{"formula": "CuFe3Nb2", "sg": "P63/mmc, #194", "xc": "r2SCAN", "ΔE_hull [meV atom⁻¹]": 19, "atomization energy per atom [eV/atom]": 5.13, "DOS at E_F [per eV per atom]": 0.83, "band value of the electronic specific heat coefficient [mJ/(mol K²)]": 11.82, "density [g cm⁻³]": 8.56}
{"formula": "indium(II) telluride (InTe)", "sg": "Fm-3m, #225", "xc": "PET-OMAD-S (machine-learned potential)", "mean linear thermal expansivity at room temperature [×10⁻⁶ K⁻¹]": 25.63, "Grüneisen γ(300 K)": 2.475, "C_p at room temperature [J/(mol K)]": 52.04, "entropy at 298.15 K [J/(mol K)]": 100.10, "expt.": "InTe (I4/mcm): heat capacity = 50.68 J/(mol K) (298.15 K, adiabatic calorimetry), standard entropy = 25.26 cal/(mol K) (298 K)"}